r2SCAN+rVV10 predicts that C2H2CdIN3S (space group Pbcn) has an enthalpy of formation of -0.15 eV per atom.
r2SCAN+rVV10 gives Sn2BiAs (space group R-3m) a N_5s(EF) of Sn in states/(eV·Sn atom) of 0.11, a N_5p(EF) of Sn in states/(eV·Sn atom) of 0.29, a N_6s(EF) of Bi in states/(eV·Bi atom) of 0.019, a N_6p(EF) of Bi in states/(eV·Bi atom) of 0.59, a N_4s(EF) of As in states/(eV·As atom) of 0.046 and a N_4p(EF) of As in states/(eV·As atom) of 0.27.
r2SCAN+rVV10 gives 6R-PbI2 (space group R-3m) an energy offset between the first and second valence bands of 0.69 eV.
r2SCAN+rVV10 predicts that KBeCrTe3 (space group Cmcm) has a net spin moment of 0.50 μB per atom.
HSE06 gives a C substitutional on O (C_O) in c-In2O3 (remark: C_O(+6) may not be converged; shallow levels aren't counted) a highest charge state in which the defect is stable of 6 e.
r2SCAN predicts that Ba2VP4 (space group I-42d) has a shear modulus G of 16 GPa and a Young's modulus of elasticity of 42 GPa.
r2SCAN predicts that LuNi5 (space group P6/mmm) has a K0 of 172 GPa.
r2SCAN predicts that Zr2Co2Ga (space group Immm) has an optical dielectric constant (real part, 633 nm) of -0.21 and an optical dielectric constant (imaginary part, 633 nm) of 20.
HSE06 gives MgMn3O7 (space group R-3) an optical permittivity ε_opt of 5.25, an optical index n of 2.29, a n_max − n_min of 0.792, a reflectivity below the band gap of 0.154 and an αe of 16.7 Å³ per formula unit.
In experiments on ZnS (cubic, F-43m), the thermal conductivity is 27 W/(m K) (single crystal, undoped). In experiments on unstrained ZnS (phase not stated), the thermal conductivity is 27 W/(m K) (grade ZnS(m)). In experiments on unstrained ZnS (wurtzite, P63mc), the thermal conductivity is 27 W/(m K) (in the basal plane). PBEsol gives wurtzite ZnS (space group P6_3mc) (-0.8% [11-20] uniaxial strain) a lowest q = 0 optical phonon frequency ν_opt (minus sign if imaginary) of 69.17 1/cm, a lattice thermal conductivity at room temperature, averaged over x, y and z of 40.87 W/mK, a phonon thermal conductivity κph in the plane normal to c at room temperature of 40.70 W/mK, a c-axis lattice thermal conductivity at room temperature of 41.20 W/mK and a mean κ_lat of the monoisotopic crystal at room temperature of 46.62 W/mK.
r2SCAN predicts that Ca5MgGe2O2 (space group Imm2) has a volume of 19.8 Å³/atom.
RPA@r2SCAN predicts that CdPbS2 (space group P4/mmm) has a mixing energy relative to PbS and CdS in the Fm-3m structure of 100.1 meV per atom.
r2SCAN with HSE06 band edges gives a F substitutional on O (F_O) in orthorhombic Y2W3O12 (8d site (0.24, 0.18, 0.48), growth conditions most favorable to the defect) an E_form (EF at midgap) of 1.15 eV.
r2SCAN + spin-orbit coupling predicts that electrons in Sr3Al4O9 (space group P-1) has a Seebeck coefficient at 900 K and a carrier concentration of 1e+18 cm⁻³ of -531 μV K⁻¹, a Seebeck coefficient at 900 K and a carrier concentration of 1e+19 cm⁻³ of -334 μV K⁻¹ and a Seebeck coefficient at 900 K and a carrier concentration of 1e+20 cm⁻³ of -153 μV K⁻¹.
r2SCAN gives YReB4 (space group Pbam) a shear modulus G of 204 GPa, a Young's modulus of elasticity of 475 GPa, a Poisson's coefficient ν of 0.17, a crystal density of 8.51 g/cm³, a bulk modulus (K) of 238 GPa and a universal anisotropy index A^U of 0.02.
Measurements on InPS4 (I-4) find a band gap of 3.44 eV. B3LYP gives InPS4 (space group I-4) a calculated minimum direct energy gap of 3.85 eV.
r2SCAN+rVV10 gives Co3PdTe8 (space group C2/m) (remark: metallic, and in good metals electrons carry most of the heat) a bulk modulus divided by modulus of rigidity of 2.41, a longitudinal sound velocity of 3.22 km/s, a transverse sound velocity of 1.66 km/s, an average sound speed v_avg of 1.86 km/s, a θ_Debye of 195 K and a minimum lattice thermal conductivity κ_min of 0.45 W/mK.
r2SCAN gives BaBC7 (space group Amm2) a calculated bandgap of 0.00 eV.
r2SCAN+rVV10 with HSE06 band edges gives CaPtO3(110)/CaF2(110) an Ev(CaPtO3) - Ev(CaF2) of 3.52 eV and an Ec(CaPtO3) - Ec(CaF2) of -2.86 eV.
r2SCAN gives BaMg4Zn4 (space group P4_2/nmc) a volume of 22.9 Å³/atom.
r2SCAN predicts that Fe3Pt12Ga (space group P4/mmm) has a DOS(EF) of 0.68 per eV per atom.
r2SCAN+rVV10 and r2SCAN gives Al5Sb3Te3 (space group Pmm2) a mean polar LO phonon energy of 32 meV.
r2SCAN predicts that PrP5 (space group P2_1/m) (600 K) has a lattice contribution to the thermal conductivity along a within one grain of size 100 nm of 1.6 W/mK, a phonon thermal conductivity in the b direction inside one 100 nm grain of 2.8 W/mK and an intragrain lattice thermal conductivity along c for a grain size of 100 nm of 2.2 W/mK.
r2SCAN predicts that Fe4Rh (space group I4/mmm) has a volume of 12.4 Å³/atom.
r2SCAN gives Mo3Fe3CH2 (space group Fd-3m) a net spin moment of 0.85 μB per atom.
r2SCAN+rVV10 gives C12H10N2NiO4 (space group C2/c) a net spin moment of 0.00 μB per atom.
r2SCAN+U gives NaCuNi3O8 (space group P63/mmc) a crystal density of 4.18 g/cm³ and an energy relative to competing phases of 53 meV per atom.
r2SCAN gives ordered Zr0.5Ti0.5In (space group P4/mmm) a d ln μ/d ln V of the magnetic moment μ of 1.50 and a bulk modulus (K) of 96.7 GPa.
r2SCAN+rVV10 gives C2H12FeN10O6 (space group P-1) a main component Vzz of the EFG tensor at Fe of 9.11 ×10²¹ V/m², an EFG asymmetry parameter η at the Fe site of 0.36, a main component Vzz of the EFG tensor at C of -0.70 ×10²¹ V/m² and an EFG asymmetry parameter η at the C site of 0.95.
r2SCAN+rVV10 gives a film of LaMg3(100) on Bi2Te3(0001) a shortest interatomic distance across the interface of 2.76 angstrom.
r2SCAN+rVV10 gives KPrSiS4 (space group P2_1) (300 K) a lattice thermal conductivity along the a axis of 1.0 W/mK, a κph ∥ b of 1.2 W/mK and a c-axis lattice thermal conductivity of 0.70 W/mK.
MPB, on r2SCAN with the gap of HSE06 gives NaAgAs2Se4 (space group Pc) a smallest distance between the centers of two waveguides for 1550 nm light of 1198 nm.